Simulation summary

At the r²SCAN level, SnAu₂Lu (space group Fm3̄m) shows a calculated band gap of 0.00 eV.
At the r²SCAN level, Hf₂BiCsO₆ (space group Pmn2₁) shows a calculated band gap of 3.72 eV.
At the LDA level, a nanosheet of SnTa₂Se₆ (space group C2/m) (number of layers: 1) shows a calculated band gap of 0.00 eV.
Measurements on NaNO2 (phase not stated) find an optical gap of 3.14 eV (single crystal, 298 K, approximate value, ferroelectric phase, intrinsic absorption edge). At the DD-r2SCANH level, NaNO₂ (space group P4̄2₁m) shows a calculated band gap of 8.20 eV.
At the an optimally tuned hybrid with spin-orbit coupling level, SrTi2O5 (space group Pmmn) shows a calculated band gap of 5.70 eV.
As measured, unstrained CdF2 (Fm-3m) has a band gap of 8.0 eV (approximate). According to HSE06@PBE, fluorite CdF₂ (-2% [001] uniaxial strain) has a calculated band gap of 5.15 eV.
In experiments on CdS (F-43m), the band gap is 2.42 eV (sphalerite, 298 K). According to GW (G0W0@PBE), zinc-blende CdS (space group F-43m) has a calculated band gap of 1.93 eV.
Experimentally, unstrained AlP (F-43m) has a band gap of 2.45 eV (300 K). At the rSCAN level, zinc-blende AlP (space group F4̄3m) (under biaxial strain of +1% in the (001) plane) shows a calculated band gap of 1.80 eV.
At the r²SCAN level, FeSc₂H₂ (space group I4/mmm) shows a calculated band gap of 0.00 eV.
At the GGA-PBEsol level, Rh₂YSi₂ (space group I4/mmm) shows a calculated band gap of 0.00 eV.
At the GGA-PBEsol level, PtTiSi (space group F4̄3m) shows a calculated band gap of 0.90 eV.
When BaPdSe2O6 (C2/c) is measured, the band gap is 2.15 eV (powder, diffuse reflectance absorption edge). At the r2SCAN+rVV10 level, BaPdSe₂O₆ (space group C2/c) shows a calculated band gap of 1.94 eV.
When AgRhO2 (R-3m) is measured, the band gap is 1.7 eV (powder, diffuse reflectance). According to WC, AgRhO2 (space group R-3m) has a calculated band gap of 0.00 eV.
At the HSE06 level, In₂TeSe₂ (space group Cc) shows a calculated band gap of 1.61 eV.
At the HSE06 level, AuAg₂Lu₃O₆ (space group C2/m) shows a calculated band gap of 3.62 eV.
According to optB88-vdW, TcSi (space group P2₁3) has a calculated band gap of 0.00 eV.